Crystal	Symmetry	Case	experiment	Theory	Remark	Result
La2Zn3GaGe4	P-4m2, no. 115	-	-	DFT (r2SCAN)	-	absorption cross section per unit volume of a small sphere in water from 400 to 700 nm 11 μm²/μm³; absorption cross section per unit volume of a small sphere in water from 700 to 1350 nm 3.8 μm²/μm³
C14H15O22S4Sc3	P-1, no. 2	-	-	r2SCAN+rVV10	-	electron effective mass parallel to the layers 3.5 m_0; electron density-of-states effective mass 5.3 m_0; effective density of states in the conduction band at room temperature 3e+20 cm⁻³; splitting between the lowest and second-lowest conduction bands 0.09 eV; effective mass of holes 4.7 m_0; in-plane m_h* 24 m_0
Na2ZnSnO4	P2/m, no. 10	-	-	DFT (r2SCAN)	-	energy separation between the two highest valence bands 0.39 eV
CdS	P6_3mc, no. 186	conduction-band electrons	-	HSE06 + spin-orbit coupling	-	Seebeck coefficient (1e+18 cm⁻³ doping, 900 K) -416 μV/K; Seebeck coefficient (1e+19 cm⁻³ doping, 900 K) -226 μV/K; Seebeck coefficient (1e+20 cm⁻³ doping, 900 K) -84 μV/K
Ag2PbSeS	I4cm, no. 108	-	-	r2SCAN+rVV10	-	electric field gradient (EFG) V_zz at silver nuclei 14.2 ×10²¹ V/m²; EFG asymmetry (Ag) 0.19; electric field gradient (EFG) V_zz at lead nuclei -12.4 ×10²¹ V/m²; EFG asymmetry (Pb) 0.00; electric field gradient (EFG) V_zz at selenium nuclei -6.90 ×10²¹ V/m²; EFG asymmetry (Se) 0.48
Ti12Ir3Si	Fm-3, no. 202	-	-	DFT (PBEsol)	-	formation energy -0.6 eV per atom
SrSF6	C2/m, no. 12	-	-	DFT (PBEsol)	-	D_calc 2.792 g/cc; nearest-neighbor distance averaged over all atoms 1.920 Å; lattice parameter along the a axis 9.791 Å; b-axis length 5.994 Å; c-axis length 5.746 Å; β (conventional cell) 124.5 degrees
Zr4ZnC3	P6_3/mmc, no. 194	-	-	DFT (r2SCAN)	-	mean Zr Bader volume 13.0 Å^3; mean Zn Bader volume 25.1 Å^3; mean C Bader volume 14.7 Å^3
Nb2S9	P-1, no. 2	300 K	-	r2SCAN+rVV10	-	lattice thermal conductivity along the a axis 2.6 W/m·K; LTC along the b-axis 2.2 W/m·K; c-axis phonon thermal conductivity k_ph 2.2 W/m·K
CrSnS3	P2_1/m, no. 11	-	-	r2SCAN+rVV10	-	electric field gradient (EFG) V_zz at chromium nuclei 0.56 ×10²¹ V/m²; EFG asymmetry (Cr) 0.69; modulus of the chromium nuclear quadrupole coupling e²Qq/h 2.04 MHz; highest nuclear quadrupole resonance frequency of chromium 1.10 MHz; electric field gradient (EFG) V_zz at tin nuclei -5.80 ×10²¹ V/m²; EFG asymmetry (Sn) 0.60
As8Se3	R-3m, no. 166	-	-	r2SCAN+rVV10	-	modulus of rigidity (G) 24.8 GPa; E 61.7 GPa; Poisson's ratio 0.25; D_calc 5.57 g/cc; inverse volume compressibility 28.2 GPa; elastic anisotropy index Aᵁ 3.9
Y4.5In1.5WO12	R-3, no. 148	statistically disordered mixed crystal	-	hybrid DFT (HSE06)	-	calculated band-gap energy (incl. SOC) 4.47 eV
CaZnSn	P63mc	-	-	DFT (r2SCAN)	-	r.m.s. amplitude of thermal vibration of Ca along the c-axis at T = 298 K 0.096 Å; rms displacement of Ca perpendicular to c at 298 K 0.103 Å; r.m.s. amplitude of thermal vibration of Zn along the c-axis at T = 298 K 0.135 Å; rms displacement of Zn perpendicular to c at 298 K 0.096 Å; r.m.s. amplitude of thermal vibration of Sn along the c-axis at T = 298 K 0.096 Å; rms displacement of Sn perpendicular to c at 298 K 0.085 Å
C2/c K2PaF7(20-1) on P42/mnm SnO2(110), fit 2	-	-	-	r2SCAN+rVV10	-	interfacial work of separation 0.823 J m⁻²; smallest cross-interface atomic separation 2.15 Å; interface dipole (ID) -3.40 eV
ordered Hg0.25Cd0.75S	P-43m, no. 215	Hg-on-Cd antisite defect	-	hybrid DFT (HSE06)	further charges may be stable	(2+/0) CTL above the VBM 0.07 eV; (2+/0) CTL below the CBM 1.59 eV
MgNi2Ga	Fm-3m, no. 225	-	-	DFT (r2SCAN)	-	stiffness matrix element C11 156 GPa; stiffness matrix element C12 129 GPa; stiffness matrix element C44 97.0 GPa
MnTeO2	R-3m, no. 166	-	-	r2SCAN+U	-	unscreened Drude plasma frequency ħω_p 4.23 eV; lowest plasmon excitation energy 14.76 eV; −ε_1/ε_2 at 633 nm 1.3; solar absorptance α_s (opaque) 38 %; average imaginary part of the interband relative permittivity (800–2500 nm) 30
HgZn2Te3	Cc, no. 9	-	-	r2SCAN shifted to the HSE06 gap + spin-orbit coupling	-	n_∞ 2.96; ion-clamped dielectric constant 8.77; index of refraction n for 589 nm light 3.37; long-wavelength birefringence 0.038; birefringence (λ = 589 nm) 0.060; direct absorption edge (α = 1 μm⁻¹) 1.18 eV
ScTiSbO6	P-31c, no. 163	conduction-band electrons	-	HSE06 + spin-orbit coupling	-	Seebeck coefficient (1e+18 cm⁻³ doping, 600 K) -777 μV/K; Seebeck coefficient (1e+19 cm⁻³ doping, 600 K) -579 μV/K; Seebeck coefficient (1e+20 cm⁻³ doping, 600 K) -382 μV/K; Seebeck coefficient (1e+21 cm⁻³ doping, 600 K) -196 μV/K
interface between yttrium and 6H-SiC(0001)	-	-	-	DFT (r2SCAN)	-	specific interface energy γ_i 0.61 J m⁻²
V3Fe4Ga	R-3m, no. 166	-	-	OFR2	-	volume 11 Å³/atom
Y4SbPSe2	P2/m, no. 10	-	-	r2SCAN+rVV10	-	mean Y Bader volume 16.0 Å^3; mean Sb Bader volume 38.3 Å^3; mean P Bader volume 31.9 Å^3; mean Se Bader volume 32.8 Å^3
P6_3/mmc Ta3AlC2(0001) grown on Fm-3m lead sulfide (111)	-	-	-	r2SCAN+rVV10	-	smallest cross-interface atomic separation 2.47 Å; interface dipole (ID) 1.64 eV
MgZnO2	R-3m	-	MgZnO2 (alloy, P63mc): band gap = 4.5 eV (film)	DFT-LDA	-	calculated lowest direct bandgap 2.973 eV
(010) Hf2N2O surface	P2_1/m, no. 11	thickness t = 5.1 Å	-	hybrid DFT (HSE06)	-	γ_surf 2.1 J m⁻²
SrLaZn3In	P3m1	-	-	DFT (r2SCAN)	-	lowest zone-centre optic mode frequency (negative when imaginary) 67.12 1/cm
Mg3CoRh2Sn3	P-62m, no. 189	-	-	DFT (r2SCAN)	-	imaginary part of the dielectric constant due to interband transitions at 3 eV 13; imaginary part of the dielectric constant due to interband transitions at 5 eV 8.5
K2IrCuH6	P-3m1	-	-	DFT (r2SCAN)	-	distance to the convex hull 22 meV per atom; E_coh 3.03 eV per atom; D_calc 4.09 g/cc; formation energy E_f calculated with spin–orbit coupling (SOC) -0.352 eV per atom
amorphous SiO2/largely crystalline HfO2 with an oxide layer of 75% Ac and 25% Lu	-	-	-	DFT (r2SCAN)	a learned potential made the glass	shift in threshold voltage -0.499 V; Δt (thickness added to the stack) 3.141 Å; energy per cation with respect to the bulk crystalline oxide -0.476 eV
SbSeCl	C2/m, no. 12	-	-	HSE06+D3	without LO-TO splitting	maximum zone-center phonon frequency (no LO-TO splitting) 242 1/cm
Ni2AlB2	Cmmm, no. 65	-	-	TM	doubtful: it includes the strain energy of another functional's geometry	formation energy -0.3 eV per atom
B0.75Ga0.25N	P63/mmc	random alloy	-	r2SCAN+rVV10	The cell didn't keep the structure that is given, since its atoms moved up to 1.3 Å from their sites, so its values are those of a distorted form	⟨B–N⟩ bond length 1.47 Å; ⟨Ga–N⟩ bond length 1.83 Å